Within PBEsol, trirutile-type magnesium ditantalate (-3% biaxial strain in the (001) plane) is found to have a lowest optical phonon at the zone centre (negative if imaginary) of 29.06 cm⁻¹, a mean electronic relative permittivity of 5.181, a long-wavelength refractive index (mean over directions) of 2.276 and a birefringence (extraordinary less ordinary index) of 0.121. Experiment gives unstrained MgTa2O6 (P42/mnm) a refractive index of 2.18 (along c, direct focusing in a polarizing microscope).
Within SevenNet-l3i5 (machine-learned potential), As$_{2}$Cs$_{2}$Ga$_{2}$O [C2/m] (+4.5% shear strain between [100] and [010]) is found to have a lowest optical phonon at the zone centre (negative if imaginary) of 40.99 cm⁻¹.
CuMoPt$_{2}$ [P4/mmm] was studied in SevenNet-l3i5 (machine-learned potential), where its lowest optical phonon at the zone centre (negative if imaginary) equals 85.13 cm⁻¹.
CdMg$_{2}$S$_{2}$Se [Imm2] was studied in PBEsol, where its lowest optical phonon at the zone centre (negative if imaginary) equals 62.82 cm⁻¹, its mean electronic relative permittivity equals 5.011 and its long-wavelength refractive index (mean over directions) equals 2.239.